YbCa2Sb2 (space group P-3m1) was studied in r²SCAN+rVV10, where its distance to the convex hull equals 87 meV/atom, its cohesive energy per atom equals 3.60 eV atom⁻¹, its mass density equals 5.06 g/cc and its formation energy E_f calculated with spin–orbit coupling (SOC) equals -1.128 eV atom⁻¹. lucabindiite (KAs4O6Cl) was studied in r²SCAN+rVV10, where its distance to the convex hull equals 0.0 meV/atom, its cohesive energy per atom equals 4.11 eV atom⁻¹ and its mass density equals 3.76 g/cc. Within r²SCAN+U, SrMnO(BO3) (space group Pnma) is found to have a distance to the convex hull of 0.0 meV/atom and a mass density of 4.36 g/cc. Within r²SCAN+U, Fe5O7 (space group Cm) is found to have a distance to the convex hull of 126 meV/atom and a mass density of 5.54 g/cc. Within DFT (r2SCAN), LaH6P3O6 (space group P-1) is found to have a distance to the convex hull of 48 meV/atom, a cohesive energy per atom of 4.43 eV atom⁻¹ and a mass density of 2.84 g/cc. Within r²SCAN+rVV10, Rb4SnGeSe6 (space group P1) is found to have a distance to the convex hull of 2 meV/atom, a cohesive energy per atom of 3.30 eV atom⁻¹, a mass density of 4.03 g/cc and a formation energy E_f calculated with spin–orbit coupling (SOC) of -1.041 eV atom⁻¹. Within r²SCAN+rVV10, SrCa8Bi6 (space group R-3) is found to have a distance to the convex hull of 22 meV/atom, a cohesive energy per atom of 3.37 eV atom⁻¹, a mass density of 5.12 g/cc and a formation energy E_f calculated with spin–orbit coupling (SOC) of -1.020 eV atom⁻¹. Si2NCl5 (space group P21/c) was studied in r²SCAN+rVV10, where its distance to the convex hull equals 30 meV/atom, its cohesive energy per atom equals 4.07 eV atom⁻¹ and its mass density equals 2.01 g/cc. Within r²SCAN+U+rVV10, Cd3CoCl8 (space group R-3m) is found to have a distance to the convex hull of 11 meV/atom and a mass density of 3.95 g/cc. Sc3MnMg2S8 (space group C2/m) was studied in DFT (r2SCAN), where its distance to the convex hull equals 33 meV/atom, its cohesive energy per atom equals 4.82 eV atom⁻¹ and its mass density equals 2.78 g/cc. Within r²SCAN+rVV10, AgFr2AsS4 (space group P-1) is found to have a distance to the convex hull of 0.0 meV/atom, a mass density of 5.13 g/cc and a formation energy E_f calculated with spin–orbit coupling (SOC) of -0.766 eV atom⁻¹. Within r²SCAN+rVV10, CdRbAsCl6 (space group P312) is found to have a distance to the convex hull of 69 meV/atom, a cohesive energy per atom of 2.80 eV atom⁻¹ and a mass density of 2.96 g/cc. Bi3Mg2Sr2 (space group C2/m) was studied in r²SCAN+rVV10, where its distance to the convex hull equals 14 meV/atom, its cohesive energy per atom equals 2.98 eV atom⁻¹, its mass density equals 6.16 g/cc and its formation energy E_f calculated with spin–orbit coupling (SOC) equals -0.795 eV atom⁻¹. Within r²SCAN+U, CsMnF4·2H2O (space group C2/c) is found to have a distance to the convex hull of 0.0 meV/atom and a mass density of 3.22 g/cc. In the lab, CsMnF4·2H2O (C2/c) shows a density of 3.19 g/cm³ (monoclinic, C2/c, measured density). Within r²SCAN+rVV10, ThRb2Br5Cl (space group I4mm) is found to have a distance to the convex hull of 40 meV/atom, a cohesive energy per atom of 3.94 eV atom⁻¹, a mass density of 4.30 g/cc and a formation energy E_f calculated with spin–orbit coupling (SOC) of -2.082 eV atom⁻¹. Sb2Si3O9 (space group P63/m) was studied in r²SCAN+rVV10, where its distance to the convex hull equals 0.0 meV/atom, its cohesive energy per atom equals 5.75 eV atom⁻¹, its mass density equals 4.18 g/cc and its formation energy E_f calculated with spin–orbit coupling (SOC) equals -2.480 eV atom⁻¹. Within r²SCAN+U, KPaVO4 (space group Imma) is found to have a distance to the convex hull of 157 meV/atom, a mass density of 5.78 g/cc and a formation energy E_f calculated with spin–orbit coupling (SOC) of -2.932 eV atom⁻¹. Cu3ZnO6H6Cl2 (space group P-3m1) was studied in r²SCAN+U+rVV10, where its distance to the convex hull equals 5 meV/atom and its mass density equals 3.72 g/cc. Within DFT (r2SCAN), Sn2B2O5 (space group P1) is found to have a distance to the convex hull of 31 meV/atom, a cohesive energy per atom of 5.71 eV atom⁻¹, a mass density of 4.81 g/cc and a formation energy E_f calculated with spin–orbit coupling (SOC) of -2.023 eV atom⁻¹. C6H6AgNO3S (space group P21/c) was studied in r²SCAN+rVV10, where its distance to the convex hull equals 235 meV/atom, its cohesive energy per atom equals 4.77 eV atom⁻¹ and its mass density equals 2.53 g/cc. Sc2OCl2 (space group C2/m) was studied in r²SCAN+rVV10, where its distance to the convex hull equals 13 meV/atom, its cohesive energy per atom equals 5.47 eV atom⁻¹ and its mass density equals 3.00 g/cc. Within DFT (r2SCAN), pyrochlore Ru2Bi2O7 (remark: One compound that might be among its lowest competing phases, Bi15Ru16O55 (from the Materials Project, space group Cm, with 172 atoms in its primitive cell), went uncalculated, so the energy above the hull may be too low) is found to have a distance to the convex hull of 8 meV/atom. Within r²SCAN+rVV10, C12H8Br2HgN4 (space group P-1) is found to have a distance to the convex hull of 311 meV/atom, a cohesive energy per atom of 4.92 eV atom⁻¹, a mass density of 2.67 g/cc and a formation energy E_f calculated with spin–orbit coupling (SOC) of 0.042 eV atom⁻¹. Within r²SCAN+U, Ni9O10 (space group P-1) is found to have a distance to the convex hull of 42 meV/atom and a mass density of 6.39 g/cc. CaTl2P2O6 (space group R-3m) was studied in DFT (r2SCAN), where its distance to the convex hull equals 29 meV/atom, its cohesive energy per atom equals 4.98 eV atom⁻¹, its mass density equals 5.90 g/cc and its formation energy E_f calculated with spin–orbit coupling (SOC) equals -2.214 eV atom⁻¹. Within DFT (r2SCAN), Mg4CuO5 (space group C2/m) is found to have a distance to the convex hull of 37 meV/atom, a cohesive energy per atom of 4.99 eV atom⁻¹ and a mass density of 4.26 g/cc. Within r²SCAN+rVV10, Cs8OI3Br3 (space group R-3m) is found to have a distance to the convex hull of 72 meV/atom, a cohesive energy per atom of 2.93 eV atom⁻¹, a mass density of 3.59 g/cc and a formation energy E_f calculated with spin–orbit coupling (SOC) of -1.728 eV atom⁻¹. Within DFT (r2SCAN), Rb2(NH3)2C2 (space group C2/m) is found to have a distance to the convex hull of 188 meV/atom, a cohesive energy per atom of 3.55 eV atom⁻¹ and a mass density of 2.53 g/cc. Within DFT (r2SCAN), IrCaF6 (space group R-3) is found to have a distance to the convex hull of 0.0 meV/atom, a cohesive energy per atom of 4.45 eV atom⁻¹, a mass density of 4.81 g/cc, a formation energy E_f calculated with spin–orbit coupling (SOC) of -2.675 eV atom⁻¹ and a spin-orbit-corrected cohesive energy E_coh of 4.39 eV atom⁻¹. Within r²SCAN+rVV10, AuBrF2 (space group C2/m) is found to have a distance to the convex hull of 7 meV/atom, a cohesive energy per atom of 2.63 eV atom⁻¹, a mass density of 6.72 g/cc and a formation energy E_f calculated with spin–orbit coupling (SOC) of -0.876 eV atom⁻¹. Within r²SCAN+rVV10, C16H16NOP (space group P21) is found to have a distance to the convex hull of 208 meV/atom, a cohesive energy per atom of 4.97 eV atom⁻¹ and a mass density of 1.33 g/cc. Within r²SCAN+U, UNa2Br6 (space group P-3m1) is found to have a distance to the convex hull of 10 meV/atom and a mass density of 4.26 g/cc.